Q: What does MACE-MPA-0 (machine-learned potential) give for ScZr₃Al₂ [P4̄m2]?
A: The mean atomic volume is 22 Å³ per atom.

Q: What does DFT-PBEsol give for niobium indium carbide MAX phase?
A: The electronic density of states near the Fermi level (within about 0.2 eV) is 0.443 states/eV per atom.

Q: What does DFT-HSE06 give for a neutral strontium vacancy in SrMg₆Ga₂ [P4/mmm] (36-atom cell, from the pure elements) (remark: doubtful: it includes the strain energy of another functional's geometry)?
A: The formation energy is 3.2 eV.

Task: estimate the DFT-r2SCAN result for Fe₃Pt₂ [Fdd2].
Answer: net magnetic moment μ 2.0 μB per atom

Q: What does PET-MAD-S 1.6 (machine-learned potential) give for NaSrP [F-43m]?
A: The lowest zone-center optical phonon frequency (negative if imaginary) is 167.5 cm^-1, the directionally averaged lattice thermal conductivity κ_L at 300 K is 6.061 W m-1 K-1 and the orientation-averaged phonon thermal conductivity at 300 K for isotopically pure material is 6.074 W m-1 K-1.

Task: estimate the DFT-r2SCAN result for Sr₂Pd₄SbAs₃ [P4̄m2].
Answer: Fermi-level density of states g(E_F) in the presence of SOC 0.46 per eV per atom

Task: estimate the DFT-r2SCAN result for a neutral oxygen vacancy in Y₁₁Ta₅O₂₈ [C2/m] (O-rich).
Answer: formation energy 5.8 eV

Task: estimate the DFT-r2SCAN result for SrScHfPt₂ [I4̄m2].
Answer: interband ε_2 at 0.5 eV 68, interband ε_2 at 0.75 eV 33, interband ε_2 at 1 eV 18, interband ε_2 at 1.25 eV 15, interband ε_2 at 1.5 eV 16 and interband ε_2 at 2 eV 13

Task: estimate the DFT-r2SCAN result for PaRuZn₂ [P2₁/m].
Answer: plasma frequency 2.66 eV, Fermi velocity v_F (rms) 3.38 ×10⁵ m/s, figure of merit ρ_0λ 25.1 ×10⁻¹⁶ Ω m², ħω_p,min 2.11 eV, ħω_p (max) 3.25 eV and resistivity × MFP along the best axis 18.6 ×10⁻¹⁶ Ω m²

Q: What does DFT-r2SCAN give for CuGa₂AsS₂ [I4̄m2]?
A: The bulk modulus is 80 GPa.

Q: What does DFT-r2SCAN give for Zn₅Se₄S [R3m]?
A: The n (E ⊥ c) is 2.494 and the refractive index for light polarized along the c axis is 2.489.

Task: estimate the r²SCAN and HSE06 result for NaGdTiO₄ [P4/nmm].
Answer: highest LO frequency of the IR-active modes 912 cm^-1

Q: What does r²SCAN shifted to the HSE06 gap give for MnInTiSe3 [P21/m]?
A: The 589 nm refractive index for polarization 38° off the c-axis is 3.82, the real part of the refractive index for E ∥ b at 589 nm is 4.06 and the refractive index at 589 nm for light polarized at 24° to a is 4.24.

Q: What does DFT-r2SCAN give for HfCr₂CP [Cmcm]?
A: The mean net atomic charge of Hf from Bader analysis is 1.93 e, the mean net atomic charge of Cr from Bader analysis is 0.71 e, the mean net atomic charge of C from Bader analysis is -1.84 e and the mean net atomic charge of P from Bader analysis is -1.51 e.

Task: estimate the DFT-r2SCAN result for Ca₂Rh₂Zn₃Ga [Cm].
Answer: reflectance at 450 nm 57 %, reflectance at 550 nm 58 %, reflectance at 633 nm 59 % and reflectance at 650 nm 60 %

Task: estimate the DFT-PBEsol result for Mn2InGa2 [Cmmm] (remark: not the ground state).
Answer: net magnetic moment μ 1.1 μB per atom

Task: estimate the r²SCAN+rVV10 result for Ca₄Bi₃ [I4̄3d].
Answer: bismuth 6s occupation number per atom 1.8, occupied Bi 6s band centre relative to E_F -9.97 eV, bismuth 6p occupation number per atom 4.7 and occupied Bi 6p band centre relative to E_F -1.35 eV

Q: What does r²SCAN shifted to the HSE06 gap give for Sr₂Hf₃O₈ [C2/m]?
A: The zero-frequency electronic refractive index is 1.86, the high-frequency dielectric constant is 3.48, the index of refraction at 589 nm is 1.89, the zero-frequency electronic birefringence Δn(0) is 0.073, the double refraction for 589 nm light is 0.079 and the Abbe number V_d is 47.

Q: What does DFT-HSE06 give for interstitial Se in Zn4SeS3 [P-43m]?
A: The (2+/1+) charge transition level above the VBM is 0.36 eV, the (2+/1+) charge transition level below the CBM is 2.70 eV, the (1+/0) charge transition level above the VBM is 0.57 eV and the (1+/0) charge transition level below the CBM is 2.49 eV.

Task: estimate the DFT-r2SCAN result for epsilon-Cu₃Sn [Cmcm].
Answer: mean atomic volume 14 Å³ per atom
When it is measured, the volume is 14.29 Å³/atom (293 K, diffraction).

Task: estimate the r²SCAN+U result for K₂NaPuF₈ [I4/mmm].
Answer: net magnetic moment μ 0.2 μB per atom

Task: estimate the v2-sregTM result for a tin-for-hafnium substitution (site 3 of 5) in Hf₄InN [P2/m] (12.5% Sn) (remark: doubtful: the average over energy may be far from the value at the Fermi level itself, and can even change the other way).
Answer: electronic density of states near the Fermi level (within about 0.4 eV) 0.534 states/eV per atom

Task: estimate the DFT-r2SCAN result for lithium bismuthate [Pccn].
Answer: calculated E_gap 0.7 eV
In experiments on LiBiO3 (Pccn), the optical gap is 1.7 eV (diffuse reflectance).

Q: What does DFT-r2SCAN give for Sc₃Hf [Imm2]?
A: The 11 component of the elastic stiffness tensor in Voigt notation is 129 GPa, the 12 component of the elastic stiffness tensor in Voigt notation is 37.3 GPa, the 13 component of the elastic stiffness tensor in Voigt notation is 46.7 GPa, the 22 component of the elastic stiffness tensor in Voigt notation is 111 GPa, the 23 component of the elastic stiffness tensor in Voigt notation is 39.8 GPa and the 33 component of the elastic stiffness tensor in Voigt notation is 126 GPa.